Simulation summary

Ag4PdF7 (P1) by r2SCAN -> bulk modulus B 65 GPa
UPu2S5 (Pnma) by r2SCAN -> volume magnetization μ_0M 0.79 T, spin polarisation P(E_F) 100 %
LaCeCu2Si2 (P-3m1), (1,1) superlattice by r2SCAN -> magnetic moment 0.15 μB/atom
Rh3InPbS2 (R-3m), negative charge carriers (e⁻) by r²SCAN with spin–orbit coupling (remark: The undoped crystal's own electrons and holes change the coefficient by 10 μV/K or more up to 10²¹ per cm³ at 300 K, up to 10²¹ at 600 K and up to 10²¹ at 900 K, and the second set's often at heavier doping and lower temperature too. Those values hang on the overlap, and on giving electrons and holes the same relaxation time. r2SCAN can close a real gap. HSE06 gives these bands no gap) -> S (900 K, doping 1e+18 cm⁻³) -4 μV K⁻¹, S (900 K, doping 1e+19 cm⁻³) -4 μV K⁻¹, S (900 K, doping 1e+20 cm⁻³) -6 μV K⁻¹, S (900 K, doping 1e+21 cm⁻³) -23 μV K⁻¹
RbIO3 (rubidium iodate) (Pmn21) by PBEsol -> calculated direct band gap 2.322 eV; vs expt.: RbIO3 (R3m): band gap 4.0 eV (powder)
V5WSi2 (P-4m2) by r2SCAN -> V 3d partial density of states at the Fermi level per eV per V atom 1.48, W 5d partial density of states at the Fermi level per eV per W atom 0.55, Si 3p partial density of states at the Fermi level per eV per Si atom 0.15
Mg4W2O9 (C2/c) by r²SCAN+U -> rms vibrational amplitude of O in the a direction at 298 K 0.075 Å, rms displacement of O along the b axis at 298 K 0.071 Å, rms displacement of O along c at 298 K 0.079 Å
SrSn2Se4 (Pnma) by r²SCAN+rVV10 -> ΔE_f -0.94 eV per atom
Cu4NiSi2S7 (P1) by r2SCAN -> bulk modulus B 88 GPa
ScOI (I4/m) by r²SCAN+rVV10 -> atomic volume 22.2 Å³ per atom
Zn2PuBr8 (C2/m) by r²SCAN+rVV10 -> VB1–VB2 splitting in the spin channel of the VBM 0.00 eV
Ti5Ir4Zn (P4/mmm) by r2SCAN (remark: elastically unstable) -> elastic constant C11 153 GPa, elastic constant C12 295 GPa, elastic constant C13 171 GPa, elastic constant C33 260 GPa, elastic constant C44 84.6 GPa, elastic constant C66 85.7 GPa
CuAl3P2Se2 (P-4m2) by LDA -> frequency of the lowest Γ-point optical mode (negative values denote imaginary frequencies) 62.00 cm⁻¹
BiPtGaO6 (P-31c) by HSE06 -> calculated lowest direct bandgap 0.61 eV, calculated band gap in the presence of spin-orbit coupling 0.13 eV, calculated E_g^dir (with SOC) 0.45 eV
LiCdBO3 (P-6), at 600 K by r2SCAN -> median MFP of heat-carrying phonons 13 nm, median heat-carrier speed 2.9 km s⁻¹, median relaxation time of heat-carrying phonons 4.7 ps
CuCr4SnSe8 (F-43m), 119Sn Mössbauer spectrum by r2SCAN -> Sn isomer shift relative to CaSnO3 or SnO2 2.60 mm/s, Sn Mössbauer ΔE_Q 0.00 mm/s
MgZnTe2 (I-42d), (103) surface by r2SCAN -> E_surf 0.46 J/m^2
ZrF4 (P21/c), Al on Zr's site by r²SCAN with HSE06 band edges (remark: further charges may be stable) -> zero-phonon line energy E_ZPL for capture of an electron by the defect with charge 0 5.43 eV, relaxation energy E_rel (electron capture, initial charge 0) 2.83 eV, average phonon energy for electron capture in charge state 0 55 meV, lower bound to the Huang-Rhys S factor for electron capture at a centre in charge state 0 51.7, classical ΔE_b for nonradiative electron capture at charge 0 0.60 eV, emission maximum assuming radiative electron capture by a center of charge 0 2.60 eV
WSi2(101)/BaPdS2(110) junction by r²SCAN+rVV10 (remark: this method failed a lab check: work of separation) -> work of separation per unit area 0.73 J/m^2
Mg2HfO4 (C2/m), Nb(Hf) center by r²SCAN with HSE06 band edges -> zero-phonon line energy E_ZPL for capture of a hole by the defect with charge 0 3.54 eV, E_rel (h⁺ capture at q = 0) 1.26 eV, avg. phonon energy (h⁺ capture at q = 0) 70 meV, Huang–Rhys factor (lower bound) for hole capture in the 0 charge state 17.8, luminescence peak if a centre of charge 0 captures a hole radiatively 2.28 eV
Rb3GePSe7 (P-1), I on Se's site, site 2i at 0.47 0.48 0.7, in the growth that favours it most by r²SCAN+rVV10 with HSE06 band edges -> defect formation energy of the +1 charge state for E_F at the valence band edge 0.33 eV, defect formation energy of the 0 charge state for E_F at the valence band edge 1.36 eV, defect formation energy of the -1 charge state for E_F at the valence band edge 2.69 eV
TaNiSi (P-62m) by WC -> DOS near E_F (about ±0.4 eV) 0.682 states/eV per atom
thiospinel NiFe2S4 by r2SCAN (remark: metallic, and in good metals electrons carry most of the heat) -> bulk/shear modulus ratio 1.89, longitudinal acoustic velocity 6.22 km s⁻¹, transverse wave speed c_T 3.47 km s⁻¹, average elastic wave velocity v_m 3.86 km s⁻¹, Debye temperature 467 K, κ_L,min 1.2 W m⁻¹ K⁻¹
Ca2WN3 (P-1) by r2SCAN -> average partial charge on calcium by Bader partitioning 1.50 e, average partial charge on tungsten by Bader partitioning 1.91 e, average partial charge on nitrogen by Bader partitioning -1.64 e